Computed values

r²SCAN predicts that tetragonal Co2 Ni1 Pd1 (#129) has a volume of 11.8 Å³ per atom.
HSE06 gives the Bi 4f7/2 core level of Ba2BiCoO6 (I4/mmm) a binding energy from the valence band top of 155.18 eV.
r2SCAN+rVV10 predicts that C14H10CdN12S2 (P21/c) has an elastic constant (C46) of 2.2 GPa.
optB88-vdW gives chalcopyrite copper gallium telluride (#122) (+3% strain applied along the [100] axis) (remark: doubtful: the gap is so narrow that the bands may be inverted) a hole mass (harmonic mean over directions) of 0.090 m_e. Measurements on CuGaTe2 (I-42d) find a hole mass of 0.65 m_e (powder, doped, 300 K, density-of-states mass from measured Seebeck and Hall data).
r²SCAN predicts that monoclinic Ba3 Cl4 Li2 O7 V2 (#12) has an electron Frohlich coupling of 14.3 and a mean longitudinal polar phonon of 31 meV.
HSE06 predicts that a randomly mixed alloy of CuIn0.125Al0.875S2 (#122) has a gaps to the conduction edge at other points (zone-boundary point k = (0, 0, 1)) of 3.23 eV.
r²SCAN predicts that tetragonal In2 O1 Y4 (#139) has an interband ε2 (0.5 eV) of 19, an interband ε2 (0.75 eV) of 32, an interband ε2 (1 eV) of 34, an interband ε2 (1.25 eV) of 35, an interband ε2 (1.5 eV) of 24 and an interband ε2 (2 eV) of 13.
r2SCAN + spin-orbit coupling gives holes in Sn4TeSe2S (P2/m) (remark: The undoped crystal's own electrons and holes change the coefficient by 10 μV/K or more up to 10¹⁹ per cm³ at 300 K, up to 10²⁰ at 600 K and up to 10²⁰ at 900 K, and the second set's often at heavier doping and lower temperature too. Those values, of which some even have their sign reversed, hang on the overlap, and on giving electrons and holes the same relaxation time. r2SCAN can close a real gap. HSE06 gives these bands no gap) a highest power factor over relaxation time (with a coefficient of at least 100 microvolt per K, 600 K) of 86 ×10¹⁰ W/(m K² s).